Computed values

DFT-r2SCAN predicts that Ag$_2$AuZnGa [P2$_1$/m, No. 11] has a calculated band gap of 0.00 eV.

DFT-r2SCAN gives BiInTaO$_6$ [P4$_2$nm, No. 102] a real part of the dielectric function at 633 nm of 6.0 and an imaginary part of the dielectric constant at a wavelength of 633 nm of 3.0.

r2SCAN+rVV10 gives BaSrAs$_4$ [Pm, No. 6] a cell volume per atom of 27.1 Å3/atom.

DFT-r2SCAN predicts that Nb6CrGa2 [P-62m] has a nearest-neighbour Nb–Cr distance of 2.50 angstrom and a nearest-neighbour Nb–Ga distance of 2.74 angstrom.

r2SCAN+rVV10 predicts that the 121Sb Mössbauer spectrum of PuSbSe [P4/nmm] has a Sb isomer shift δ (vs. InSb) of -0.74 mm/s, a Sb quadrupole coupling constant of 17.05 mm/s, a V$_{zz}$ at the Sb nucleus of -38.9 ×10²¹ V/m² and an EFG asymmetry (Sb) of 0.04.

r2SCAN+rVV10 gives ZnInGaTe$_4$(1 0 3) surface [I-4, No. 82] a surface energy per unit area of 0.53 J/m^2.

DFT-HSE06 predicts that a neutral zirconium-site vacancy (14-fold site) in Zr$_3$Mn$_2$Au [P4/mmm, No. 123] (24-atom host supercell) has a density of states within about 0.4 eV of the Fermi energy of 0.696 states/eV per atom, a spin polarization near the Fermi level of -27.28 %, a cell spin magnetic moment of 21.69 Bohr magnetons and a highest spin magnetic moment among all atomic sites of 3.875 Bohr magnetons.

DFT-HSE06 gives HTT La$_2$NiO$_4$ a largest unsigned sphere-projected magnetic moment among nickel sites of 1.62 Bohr magnetons. In experiments on La2NiO4 (P42/ncm), the ordered moment is 1.7 μB (for Ni, roughly).

DFT-r2SCAN predicts that Cu$_3$WO$_6$ [Pa-3, No. 205] (T = 300 K) has a 50% thermal conductivity accumulation frequency of 27 cm^-1 and a 90% thermal conductivity accumulation frequency of 90 cm^-1.

r2SCAN+rVV10 with HSE06 band edges gives a film of NbGe$_2$(10-10) on CdSnAs$_2$(110) (remark: this method failed a lab check: a barrier's change between two metals on one substrate) an n-type SBH of -0.208 eV and a p-type SBH of 0.399 eV.

HSE06+BSE predicts that zincblende magnesium selenide [F-43m, No. 216] (-1.5% (001) biaxial strain) has an optical transition energy (median) of 5.331 eV.

r2SCAN+rVV10 predicts that In$_4$SeS$_5$ [Pmmn, No. 59] has an enthalpy of formation of -0.69 eV atom⁻¹.

DFT-r2SCAN predicts that Mn2GaB2 [Cmmm] has an ε$_2$^inter(3 eV) of 13 and an ε$_2$^inter(5 eV) of 9.3.

DFT-r2SCAN predicts that Pt$_5$AlSn [P4/mmm, No. 123] has a DOS(E$_F$) (with SOC) of 0.45 per eV per atom.

DFT-HSE06 predicts that KNaY$_2$Zr$_2$O$_8$ [P-42$_1$m, No. 113] has a calculated smallest direct gap of 5.16 eV.

DFT-HSE06 gives FrHCl$_6$ [C2/m, No. 12] a calculated smallest direct gap of 3.85 eV, a calculated electronic band gap E$_g$ with SOC included of 3.79 eV and a calculated SOC-corrected minimum direct gap of 3.83 eV.

DFT-r2SCAN predicts that Sr$_2$Pd$_4$AgSn$_3$ [P-4m2, No. 115] has an unscreened plasma frequency of 4.76 eV, a Fermi-surface rms average of v$_F$ of 6.60 ×10⁵ m/s, a product of resistivity and mean free path of 14.6 ×10⁻¹⁶ Ω m², a minimum plasma frequency of 3.63 eV, a maximum plasma frequency of 5.24 eV and an electrical resistivity times electron mean free path (ρ·λ) for transport along the best axis of 12.0 ×10⁻¹⁶ Ω m².

r2SCAN+rVV10 predicts that C$_6$H$_4$BrHgNO$_2$ [C2/c, No. 15] has a Pugh's ductility index (B/G) of 2.46, a compressional wave velocity of 2.75 km/s, a S-wave velocity V$_S$ of 1.41 km/s, a mean sound velocity v$_m$ of 1.58 km/s, a θ$_D$ of 204 K and a minimum lattice thermal conductivity of 0.58 W m-1 K-1.

r2SCAN+U predicts that nickel tantalate (NiTa$_2$O$_6$) [P321, No. 150] has an energy above the convex hull of 0.0 meV per atom, a theoretical density of 8.70 g cm⁻³ and a formation energy with SOC of -2.790 eV atom⁻¹.

DFT-r2SCAN predicts that Mg3Zn2 [Immm] has an ε$_2$^inter(0.5 eV) of 57, an ε$_2$^inter(0.75 eV) of 57, an ε$_2$^inter(1 eV) of 73, an ε$_2$^inter(1.25 eV) of 49, an ε$_2$^inter(1.5 eV) of 41 and an ε$_2$^inter(2 eV) of 27.

r2SCAN+U gives In2VO5 [Pna21] (at 600 K) a κ$_L$ along a in a single 100 nm grain of 2.3 W m-1 K-1, a b-axis lattice thermal conductivity of a single 100 nm grain of 2.0 W m-1 K-1 and a lattice thermal conductivity along the c axis within a single 100 nm grain of 2.8 W m-1 K-1.

DFT-r2SCAN predicts that V$_3$Ru$_7$ [Immm, No. 71] has an unscreened Drude ħω_p of 3.84 eV, a minimum Drude plasma frequency over polarization directions of 3.12 eV, a lowest plasmon frequency of 10.90 eV, a −Re(ε)/Im(ε) at a wavelength of 633 nm of 0.03, an opaque-surface solar absorptance α$_{sol}$ of 30 % and a daylight transmittance of a 10 nm film of 7 %.

r2SCAN+U gives LaU$_2$O$_7$ [P2$_1$/m, No. 11] a V$_{zz}$ at the La nucleus of -3.28 ×10²¹ V/m², an EFG asymmetry (La) of 0.18, a La NQCC (absolute value) of 16.3 MHz and a highest pure quadrupole resonance frequency of lanthanum of 3.49 MHz.

r2SCAN+U predicts that CuRu$_2$O$_6$ [P4$_2$/mnm, No. 136] has an electronic DOS at the Fermi energy of 0.32 per eV per atom.

r2SCAN+rVV10 gives Ba$_3$Sr$_3$Bi$_2$N$_2$ [P6$_3$/mmc, No. 194] (T = 300 K) a lattice thermal conductivity κ$_L$ of 0.91 W m-1 K-1, a lattice thermal conductivity κ$_{pure}$ of isotopically pure material of 0.91 W m-1 K-1, a κ$_L$ at 100 nm grain size of 0.80 W m-1 K-1, a phononic thermal diffusivity of 0.71 mm²/s, a volumetric heat capacity at constant volume of 1.28 MJ/(m³ K) and a heat-capacity-weighted anharmonic linewidth-to-frequency ratio in percent of 4.6.

r2SCAN+rVV10 gives Ba$_2$RhPt [R3m, No. 160] an average Bader volume of Ba of 45.8 Å^3, an average Bader volume of Rh of 25.4 Å^3 and an average Bader volume of Pt of 28.2 Å^3.

DFT-r2SCAN predicts that Bi$_3$TiSbO$_9$ [P2$_1$, No. 4] has a ⟨q$_{Bader}$⟩(Bi) of 2.00 e, a ⟨q$_{Bader}$⟩(Ti) of 2.31 e, a ⟨q$_{Bader}$⟩(Sb) of 3.05 e and a ⟨q$_{Bader}$⟩(O) of -1.26 e.

DFT-r2SCAN predicts that Ta4SnB3 [P63/mmc] (remark: metallic, and in good metals electrons carry most of the heat) has a Pugh's ductility index (B/G) of 1.63, a compressional wave velocity of 5.45 km/s, a S-wave velocity V$_S$ of 3.16 km/s, a mean sound velocity v$_m$ of 3.51 km/s, a θ$_D$ of 433 K and a minimum lattice thermal conductivity of 1.1 W m-1 K-1.

DFT-r2SCAN gives LaRu$_2$Sb$_2$ [I4/mmm, No. 139] a partial DOS of La 5d states at E$_F$ per eV and La atom of 0.57, a partial DOS of La 4f states at E$_F$ per eV and La atom of 0.11, a partial DOS of Ru 4d states at E$_F$ per eV and Ru atom of 0.50, a partial DOS of Sb 5s states at E$_F$ per eV and Sb atom of 0.025 and a partial DOS of Sb 5p states at E$_F$ per eV and Sb atom of 0.15.

r2SCAN with HSE06 band edges gives a magnesium-site vacancy in CaMg(AsO$_4$)F [C2/c, No. 15] (growth conditions most conducive to defect formation) a defect formation energy with E$_F$ halfway between the VBM and CBM of 2.36 eV.

r2SCANh gives orthorhombic zinc monoantimonide [Pbca, No. 61] a calculated band gap of 0.76 eV. Experimentally, ZnSb (Pbca) has a band gap of 0.53 eV (orthorhombic Pbca).

r2SCAN + spin-orbit coupling predicts that SrZrTeO6 [P312] has a r²SCAN energy gap with spin-orbit interaction of 3.43 eV.